{"compound": "rutile hafnium oxide (HfO2)", "space_group": "P42/mnm", "lab value": "HfO2 (phase not stated): heat capacity = 60.25 J/(mol K) (298.15 K)", "method": "r2SCAN, quasi-harmonic to first order, at constant pressure, with the electrons' part, if any", "heat capacity at constant pressure at 300 K by r2SCAN [J/(mol K)]": 58.2}
{"compound": "intermetallic Ta7Cr", "space_group": "R-3m", "method": "r2SCAN, quasi-harmonic to first order, at constant pressure, with the electrons' part, if any", "heat capacity at constant pressure at 300 K by r2SCAN [J/(mol K)]": 200.0}
{"compound": "intermetallic Fe13Co3", "space_group": "P4/mmm", "method": "r2SCAN, quasi-harmonic to first order, at constant pressure, with the electrons' part, if any", "heat capacity at constant pressure at 300 K by r2SCAN [J/(mol K)]": 373}
{"compound": "In2ZnGeN4", "space_group": "I-42m", "method": "r2SCAN, quasi-harmonic to first order, at constant pressure, with the electrons' part, if any", "heat capacity at constant pressure at 300 K by r2SCAN [J/(mol K)]": 150.4}
{"compound": "barium rhodium phosphide BaRh5P2", "space_group": "Immm", "method": "r2SCAN, quasi-harmonic to first order, at constant pressure, with the electrons' part, if any", "heat capacity at constant pressure at 300 K by r2SCAN [J/(mol K)]": 191.2}
{"compound": "titanium tantalum boride TiTa2B2", "space_group": "P4/mbm", "method": "r2SCAN, quasi-harmonic to first order, at constant pressure, with the electrons' part, if any", "heat capacity at constant pressure at 300 K by r2SCAN [J/(mol K)]": 101.5}
{"compound": "tetragonal cadmium diphosphide (CdP2)", "lab value": "heat capacity = 68.19 J/(mol K) (300 K)", "method": "r2SCAN, quasi-harmonic to first order, at constant pressure, with the electrons' part, if any", "heat capacity at constant pressure at 300 K by r2SCAN [J/(mol K)]": 66.0}
{"compound": "intermetallic FeCo4Al3", "space_group": "Im-3m", "method": "r2SCAN, quasi-harmonic to first order, at constant pressure, with the electrons' part, if any", "heat capacity at constant pressure at 300 K by r2SCAN [J/(mol K)]": 177.6}
{"compound": "magnesium zirconium oxide MgZr2O5", "space_group": "Cmcm", "method": "r2SCAN, quasi-harmonic to first order, at constant pressure, with the electrons' part, if any", "heat capacity at constant pressure at 300 K by r2SCAN [J/(mol K)]": 153.6}
{"compound": "yttrium cobalt carbide YCoC2", "space_group": "Amm2", "method": "r2SCAN, quasi-harmonic to first order, at constant pressure, with the electrons' part, if any", "heat capacity at constant pressure at 300 K by r2SCAN [J/(mol K)]": 75.2}
{"compound": "strontium platinum silicide SrPtSi3", "space_group": "I4mm", "method": "r2SCAN, quasi-harmonic to first order, at constant pressure, with the electrons' part, if any", "heat capacity at constant pressure at 300 K by r2SCAN [J/(mol K)]": 117.0}
{"compound": "Os12GeSi11", "space_group": "P3", "method": "r2SCAN, quasi-harmonic to first order, at constant pressure, with the electrons' part, if any", "heat capacity at constant pressure at 300 K by r2SCAN [J/(mol K)]": 523}
{"compound": "corundum-type Nb2Mg4O9", "method": "r2SCAN, quasi-harmonic to first order, at constant pressure, with the electrons' part, if any", "heat capacity at constant pressure at 300 K by r2SCAN [J/(mol K)]": 282}
{"compound": "cubic Laves phase lanthanum dialuminide (LaAl2)", "lab value": "heat capacity = 73.71 J/(mol K) (298 K)", "method": "r2SCAN+rVV10, quasi-harmonic to first order, at constant pressure, with the electrons' part, if any", "heat capacity at constant pressure at 300 K by r2SCAN [J/(mol K)]": 72.0}
{"compound": "lithium orthotitanate (Li4TiO4)", "space_group": "Cmcm", "method": "r2SCAN, quasi-harmonic to first order, at constant pressure, with the electrons' part, if any", "heat capacity at constant pressure at 300 K by r2SCAN [J/(mol K)]": 163.8}
{"compound": "Cu2Ag6Zn3Si2", "space_group": "I-43m", "method": "r2SCAN, quasi-harmonic to first order, at constant pressure, with the electrons' part, if any", "heat capacity at constant pressure at 300 K by r2SCAN [J/(mol K)]": 326}
{"compound": "wurtzite-stannite CdCu2SiSe4", "method": "r2SCAN+rVV10, quasi-harmonic to first order, at constant pressure, with the electrons' part, if any", "heat capacity at constant pressure at 300 K by r2SCAN [J/(mol K)]": 188.0}
{"compound": "intermetallic LaFe4Al8", "space_group": "I4/mmm", "method": "r2SCAN, quasi-harmonic to first order, at constant pressure, with the electrons' part, if any", "heat capacity at constant pressure at 300 K by r2SCAN [J/(mol K)]": 299}
{"compound": "intermetallic RbNa2Bi", "space_group": "Fm-3m", "method": "r2SCAN+rVV10, quasi-harmonic to first order, at constant pressure, with the electrons' part, if any", "heat capacity at constant pressure at 300 K by r2SCAN [J/(mol K)]": 103.2}
{"compound": "molybdenum gold nitride Mo3Au2N2", "space_group": "P63/mmc", "method": "r2SCAN, quasi-harmonic to first order, at constant pressure, with the electrons' part, if any", "heat capacity at constant pressure at 300 K by r2SCAN [J/(mol K)]": 157.5}
{"compound": "vanadium boride V5B6", "space_group": "Cmmm", "method": "r2SCAN, quasi-harmonic to first order, at constant pressure, with the electrons' part, if any", "heat capacity at constant pressure at 300 K by r2SCAN [J/(mol K)]": 180}
{"compound": "hafnium zirconium silicide Hf3Zr2Si4", "space_group": "P41212", "method": "r2SCAN, quasi-harmonic to first order, at constant pressure, with the electrons' part, if any", "heat capacity at constant pressure at 300 K by r2SCAN [J/(mol K)]": 207.0}
{"compound": "intermetallic Zr2Co2Ga", "space_group": "Immm", "method": "r2SCAN, quasi-harmonic to first order, at constant pressure, with the electrons' part, if any", "heat capacity at constant pressure at 300 K by r2SCAN [J/(mol K)]": 122.0}
{"compound": "Mg2BaSi2O7", "space_group": "Cmcm", "method": "r2SCAN, quasi-harmonic to first order, at constant pressure, with the electrons' part, if any", "heat capacity at constant pressure at 300 K by r2SCAN [J/(mol K)]": 205}
{"compound": "intermetallic CaZrBi", "space_group": "P4/nmm", "method": "r2SCAN+rVV10, quasi-harmonic to first order, at constant pressure, with the electrons' part, if any", "heat capacity at constant pressure at 300 K by r2SCAN [J/(mol K)]": 73.5}
{"compound": "yttrium hafnium nitride YHf2N3", "space_group": "P-3m1", "method": "r2SCAN, quasi-harmonic to first order, at constant pressure, with the electrons' part, if any", "heat capacity at constant pressure at 300 K by r2SCAN [J/(mol K)]": 121.8}
{"compound": "scandium tantalum nitride ScTaN2", "space_group": "P63/mmc", "method": "r2SCAN, quasi-harmonic to first order, at constant pressure, with the electrons' part, if any", "heat capacity at constant pressure at 300 K by r2SCAN [J/(mol K)]": 73.2}
{"compound": "magnesium cadmium zinc telluride MgCd2ZnTe4", "space_group": "I-4", "method": "r2SCAN+rVV10, quasi-harmonic to first order, at constant pressure, with the electrons' part, if any", "heat capacity at constant pressure at 300 K by r2SCAN [J/(mol K)]": 192.8}
{"compound": "magnesium gallium oxide Mg6GaO8", "space_group": "Fm-3m", "method": "r2SCAN, quasi-harmonic to first order, at constant pressure, with the electrons' part, if any", "heat capacity at constant pressure at 300 K by r2SCAN [J/(mol K)]": 296}
{"compound": "Sr3Ga3N5", "space_group": "P-1", "method": "r2SCAN, quasi-harmonic to first order, at constant pressure, with the electrons' part, if any", "heat capacity at constant pressure at 300 K by r2SCAN [J/(mol K)]": 226}
{"compound": "lithium neodymium germanide Li4Nd3Ge4", "space_group": "Immm", "method": "r2SCAN, quasi-harmonic to first order, at constant pressure, with the electrons' part, if any", "heat capacity at constant pressure at 300 K by r2SCAN [J/(mol K)]": 253}
{"compound": "intermetallic UFeAl2", "space_group": "Cmcm", "method": "r2SCAN, quasi-harmonic to first order, at constant pressure, with the electrons' part, if any", "heat capacity at constant pressure at 300 K by r2SCAN [J/(mol K)]": 93.6}